Simulation summary

PBEsol gives L12 CdPt3 a bulk resistivity at room temperature of 11.1 μΩ·cm. PBEsol predicts that Tc2NbHf3Ge3 in Amm2, #38 has a heat of formation of -0.63 eV/atom. PBEsol gives TaNbMoP3 in P-6 a lowest zone-center optical phonon frequency (negative if imaginary) of 169.7 1/cm, a basal-plane ρe-ph at room temperature of 19.65 μΩ·cm, a phonon-limited resistivity along the c axis at room temperature of 14.58 μΩ·cm and an electron mean free path at room temperature of 9.146 nm. r2SCAN+rVV10 gives Cs2AgGeBr2Cl4 in I4/mmm a net magnetic moment μ of 0.00 μB/atom. r²SCAN predicts that PbYH in P-6m2, #187 has a mass density of 8.15 g cm⁻³, a formation energy ΔEcp relative to the most competing phases of -8 meV per atom, a cohesion energy of 3.75 eV/atom and a density of states at the Fermi energy of 0.222 per eV per atom. r²SCAN gives Os2BaSi2 in I4/mmm, #139 a formation energy ΔEcp relative to the most competing phases of 77 meV per atom and a density of states at the Fermi energy of 0.39 per eV per atom. PBEsol+DMFT at 600 K with a fixed double counting, paramagnetic predicts that VSb in Cmcm, #63 (double counting: fixed, kelvin: 600) has a gap in the paramagnetic DMFT spectral function of 0.0 eV, a maximum persistent local magnetic moment along one axis in the paramagnetic state (DMFT) of 1.9 μB and a maximum root-mean-square z component of the instantaneous local moment in DMFT of 2.59 μB. PET-OMAD-S (machine-learned potential) predicts that Ga3As2Sb in I-4m2, #119 has a single-crystal elastic constant C44 of 44.22 GPa, a Poisson's ratio (Voigt–Reuss–Hill average) of 0.253, a calculated Vickers hardness (empirical relation) of 5.097 GPa, a longitudinal sound speed in the polycrystalline material of 4.340 km s⁻¹, a shear sound speed (polycrystalline) of 2.497 km s⁻¹ and a Debye characteristic temperature from elastic data of 283.9 K. PBEsol gives ordered LaSb0.25P0.75 in Pm-3m, #221 a mass density of 5.612 g cm⁻³, an average distance from each atom to its closest neighbor of 3.054 Å, a unit-cell parameter a of 6.108 Å, a mean interatomic distance between phosphorus and its 6 nearest neighbouring atoms of 3.054 Å and a mean interatomic distance between antimony and its 6 nearest neighbouring atoms of 3.054 Å. r²SCAN gives Pd2BaGe2 in I4/mmm, #139 a mass density of 7.38 g cm⁻³, a cohesion energy of 4.29 eV/atom and a density of states at the Fermi energy of 0.55 per eV per atom. LDA predicts that NaN3 in R-3m, #166 (+0.8% isotropic strain within the (0001) plane) has a volume of 13.6 Å3/atom. r²SCAN predicts that KCl9 in Cmmm, #65 has a mass density of 1.60 g cm⁻³ and a cohesion energy of 1.71 eV/atom. r²SCAN predicts that AlGa2ScO6 in Pna21, #33 has a mass density of 4.89 g cm⁻³, a formation energy ΔEcp relative to the most competing phases of 26 meV per atom and a cohesion energy of 5.82 eV/atom. HSEsol gives CsCuTe in P63/mmc a heat of formation of -0.73 eV/atom. r²SCAN predicts that Al3Pd2Ru2Sc in P-4m2, #115 has a modulus of rigidity (G) of 84 GPa and a Young's modulus of 219 GPa. PBEsol predicts that alpha-ThSi2-type CaSi2 has a volume of 20.0 Å3/atom. Experimentally, CaSi2 (P-3m1) has a volume of 22.25 Å³/atom (diffraction). r2SCAN+U predicts that trirutile-type MoLi2F6 (remark: the magnetic order is undecided) has a max. atomic moment of 1.11 μB, a net magnetization of 0.23 T and an energy of the lowest non-ferromagnetic order relative to the ferromagnetic state of 0.0 meV per magnetic atom. r2SCAN+D4 gives TaTiTeI7 in P2, #3 a net magnetic moment μ of 0.00 μB/atom. r2SCAN+rVV10 gives CsAgBr2 in Cmcm an average effective mass of the heavier carrier of 1.07 m₀ and a ratio of the larger to the smaller of the average electron and hole effective masses of 3.14. r2SCAN+D4 predicts that C2N2S2 in P21212, #18 has a mass density of 1.57 g cm⁻³ and a formation energy ΔEcp relative to the most competing phases of 577 meV per atom. HSE06 under pressure (with r2SCAN+rVV10's cells and pressures) predicts that CaSr3SiI4 in C2/m, #12 has a HSE06 minimum direct gap deformation potential dE_g^dir/d ln V of 3.50 eV. r²SCAN gives FeC2N2 in P-31m, #162 a mass density of 2.80 g cm⁻³, a formation energy ΔEcp relative to the most competing phases of 282 meV per atom and a cohesion energy of 5.67 eV/atom. Experimentally, FeC2N2 (amorphous) has a density of 1.601 g/cm³ (298 K). r²SCAN gives Co2FeB in Pnma, #62 a mass density of 8.05 g cm⁻³, a formation energy ΔEcp relative to the most competing phases of 74 meV per atom, a cohesion energy of 5.26 eV/atom and a density of states at the Fermi energy of 0.59 per eV per atom. r²SCAN gives PbNaRbO3 in C2/c, #15 a r2SCAN-calculated ε_inf of 3.56. r²SCAN predicts that Ba2TiO6Te in R3, #146 has a calculated smallest direct gap of 3.05 eV. r2SCAN with independent particles and HSE06's gap, at long wavelengths predicts that AlSiP in Pnma (gap: HSE06, wavelength: 589, thickness: 500) has a zero-frequency IPA refractive index n(0) of 2.99 and a static birefringence Δn (IPA) of 0.093. r2SCANh gives CaLiP in P63/mmc, #194 a calculated smallest direct gap of 2.48 eV, a mass density of 2.24 g cm⁻³ and a formation energy ΔEcp relative to the most competing phases of 25 meV per atom. r2SCAN+rVV10 predicts that alpha-HgI2 has a mass density of 6.25 g cm⁻³, a formation energy ΔEcp relative to the most competing phases of -67 meV per atom and a cohesion energy of 1.54 eV/atom. Experimentally, HgI2 (P42/nmc) has a density of 6.4 g/cm³ (300 K) and a cohesive energy of 91.1 kcal/mol (298 K). r2SCAN+rVV10 predicts that BaSbS2F in P21 has a volume of 25.5 Å3/atom. r2SCAN+rVV10 predicts that Ba2C6As in R-3m, #166 has a solar absorptance of a flat surface of 64 %, a Q_LSP (−ε′/ε″) at 1550 nm of 1.66, a R at 1550 nm of 69 % and a ΔR between polarizations at 1550 nm of 56 points. r²SCAN predicts that PtPbF4 in I4/mcm, #140 has a mass density of 8.31 g cm⁻³, a formation energy ΔEcp relative to the most competing phases of 88 meV per atom and a cohesion energy of 3.88 eV/atom. PBEsol gives ScNiSb in F-43m (on the lattice of ScPdSb) an average distance from each atom to its closest neighbor of 2.725 Å and a ⟨dNN⟩ (Ni site, 8-fold coordination) of 2.725 Å.